DFT results

monoclinic BiSbSTe2 (No. 12)
functional: SevenNet-0+D3(BJ) (machine-learned potential)
Voigt–Reuss–Hill shear modulus: 12.48 GPa
Young's modulus E in the Hill approximation: 33.65 GPa
Voigt-Reuss-Hill Poisson ratio ν_VRH: 0.349

monoclinic LaMn3Si2 (No. 12)
functional: r²SCAN
N_5d(EF) of La in states/(eV·La atom): 0.51
N_4f(EF) of La in states/(eV·La atom): 0.11
N_3d(EF) of Mn in states/(eV·Mn atom): 0.80
N_3p(EF) of Si in states/(eV·Si atom): 0.26

cubic Fe9Rh4Pd3 (No. 221), double counting: fixed, bands: r2scan, kelvin: 600
functional: r2SCAN+DMFT at 600 K with a fixed double counting, paramagnetic
paramagnetic DMFT band gap: 0.0 eV
largest long-time local moment (z component, paramagnetic DMFT): 2.75 Bohr magnetons
largest equal-time local moment along one axis in DMFT: 2.92 Bohr magnetons

trigonal Sn3S2Se4 (No. 164), phosphorus substitutional on sulfur, 1 in 8
functional: rev-vdW-DF2
remark: doubtful: the moment doesn't fit the electron count, so bands are partly filled on this k-mesh
net spin magnetisation per cell: 0.778 Bohr magnetons
largest on-site spin moment: 0.130 Bohr magnetons

tetragonal Bi2VSbO8 (No. 82), at 20 GPa
functional: r²SCAN
lowest zone-center optical phonon frequency (negative if imaginary): 48.27 1/cm
average electronic part of the relative permittivity: 6.340
n∞ (orientational average): 2.518
birefringence (ne − no): -0.103

tetragonal MgMn2Te3 (No. 129)
functional: r2SCAN+rVV10
cell volume per atom: 27.8 A^3/atom

orthorhombic NiRuPt2 (No. 47)
functional: r²SCAN
ruthenium electric field gradient (Vzz): 1.93 ×10²¹ V/m²

orthorhombic FeVO4 (No. 30)
functional: HSE
largest magnitude of the magnetisation integrated over one Fe-centred atomic sphere: 4.02 Bohr magnetons
experiment: FeVO4 (P-1): ordered moment 4.51 μB (for Fe, the largest of three sites, along the ellipse's major axis, at 2 K, by neutron diffraction)

15R-SiC, at 20 GPa
functional: GGA-PBEsol
remark: without LO-TO splitting
highest Γ-point phonon frequency: 1003 1/cm
experiment: SiC (15R, R3m) at ambient pressure: highest zone-centre phonon 965 cm⁻¹ (Raman)

monoclinic Sn4SbSeS2 (No. 10)
functional: r2SCAN+rVV10
antimony electric field gradient (Vzz): 3.52 ×10²¹ V/m²
EFG asymmetry parameter η at the Sb site: 0.09
unsigned quadrupole coupling constant (QCC) of Sb: 46.3 MHz
highest zero-field quadrupole resonance frequency of the Sb nuclei: 13.9 MHz
selenium electric field gradient (Vzz): 3.71 ×10²¹ V/m²
EFG asymmetry parameter η at the Se site: 0.58

tetragonal Ga2SiS (No. 122), magnesium substitutional on gallium
functional: r2SCAN, against HSE06's band edges
acceptor charge transition level referenced to the VBM: 0.76 eV
depth of the defect's deepest level from the nearer band edge: 0.76 eV

YRuZn2 (Pnma)
functional: r²SCAN
Y 4d PDOS per atom integrated over occupied states: 2.3
DOS-weighted average of E − EF over occupied Y 4d states: -2.44 eV
Ru 4d PDOS per atom integrated over occupied states: 7.9
DOS-weighted average of E − EF over occupied Ru 4d states: -1.92 eV
Zn 3d PDOS per atom integrated over occupied states: 9.9
DOS-weighted average of E − EF over occupied Zn 3d states: -7.24 eV

tetragonal CaLa2Sb2 (No. 127)
functional: r2SCAN+rVV10
C_abs/V of a small sphere in water (400–700 nm): 12 μm²/μm³
C_abs/V of a small sphere in water (700–1350 nm): 6.0 μm²/μm³

tetragonal PaWO4 (No. 119)
functional: r2SCAN+U
effective mass of electrons in the (001) plane: 33 m_0

A15 Ti3Au, palladium substitutional on titanium, 1 in 24
functional: mBEEF
density of states within about 0.4 eV of the Fermi energy: 0.956 states/eV per atom

MgRh2Al2 (P4/mbm)
functional: r²SCAN
CIELAB lightness L*: 77
CIELAB a*: 0.00
CIELAB b*: 5
CIELAB chroma C*: 5

tetragonal Ba2ZnIn3Ga4 (No. 115)
functional: r²SCAN
Bader volume averaged over Ba sites: 27.8 Å3
Bader volume averaged over Zn sites: 21.1 Å3
Bader volume averaged over In sites: 26.6 Å3
Bader volume averaged over Ga sites: 23.9 Å3

2H-SnS2 (No. 164), on the r2SCAN+rVV10 structure
functional: evGW0
calculated min. direct gap: 3.09 eV
experiment: smallest direct gap 2.88 eV (CdI2 type, single crystal, forbidden direct transitions, optical absorption)

monoclinic Sr2HfNbO6 (No. 12)
functional: r²SCAN
ρλ figure of merit along the worst transport axis: 58.6 ×10⁻¹⁶ Ω m²

HfZrS2Te2, 2D sheet, +0.5% uniaxial strain in its plane, at right angles to a shortest lattice vector
functional: r²SCAN
remark: doubtful: the k-mesh, or the interpolation on it, may be too coarse; without LO-TO splitting
highest Γ-point phonon frequency: 299 1/cm

monoclinic C4H14CdCl2N2O5S (No. 4)
functional: r2SCAN+rVV10
distance to the convex hull: 116 meV per atom
cohesive energy Ec: 3.96 eV/atom
theoretical density: 2.26 g/cm^3

CaCoRuC2 (I-4m2)
functional: r²SCAN
Im ε_inter at ħω = 3 eV: 13
Im ε_inter at ħω = 5 eV: 10

rhombohedral WTe2 (No. 160)
functional: B1WC
calculated smallest valence-to-conduction band gap at the same k-point: 1.853 eV

hexagonal Ba2Zn6Ga3 (No. 189)
functional: r²SCAN
C_abs/V of a small sphere in water (400–700 nm): 16 μm²/μm³
C_abs/V of a small sphere in water (700–1350 nm): 5.8 μm²/μm³

Y2C electride, no spin
functional: r2SCAN+rVV10
shear modulus G: 30.6 GPa
modulus of elasticity: 79.8 GPa

orthorhombic Rb2PbSb2 (No. 72)
functional: BEEF-vdW
enthalpy of formation: -0.27 eV/atom

half-Heusler NbIrGe
functional: r2SCAN with spin–orbit coupling
remark: The undoped crystal's own electrons and holes change the coefficient by 10 μV/K or more up to 10¹⁹ per cm³ at 900 K, and the second set's often at heavier doping and lower temperature too. Those values hang on the gap, and on giving electrons and holes the same relaxation time. HSE06 gives these bands a gap of 1.27 eV
Seebeck coefficient S of the undoped material at 600 K: -344 μV/K
Seebeck coefficient S of the undoped material at 900 K: -213 μV/K

amorphous (SnO2)0.55(ZrO2)0.281(Al2O3)0.099(In2O3)0.07
functional: r²SCAN
remark: a learned potential made the glass
εs: 15.659

orthorhombic LaPd5In2 (No. 71)
functional: r²SCAN
lanthanum electric field gradient (Vzz): -4.18 ×10²¹ V/m²
EFG asymmetry parameter η at the La site: 0.22
unsigned quadrupole coupling constant (QCC) of La: 20.8 MHz
highest zero-field quadrupole resonance frequency of the La nuclei: 4.44 MHz
indium electric field gradient (Vzz): -20.9 ×10²¹ V/m²
EFG asymmetry parameter η at the In site: 0.01

AgAlSiS4 (I-4), -0.5% biaxial strain in the (001) plane
functional: GGA-PBEsol
lowest zone-center optical phonon frequency (negative if imaginary): 65.23 1/cm
average electronic part of the relative permittivity: 5.751
n∞ (orientational average): 2.398
birefringence (ne − no): 0.005

tetragonal In2PSb (No. 122)
functional: r²SCAN
θD from the mean sound velocity: 245.9 K

rhombohedral NaLi2MoF6 (No. 148), -1.5% uniaxial strain along [0001]
functional: LC-ωPBE
net magnetic moment μ: 0.30 μ_B/atom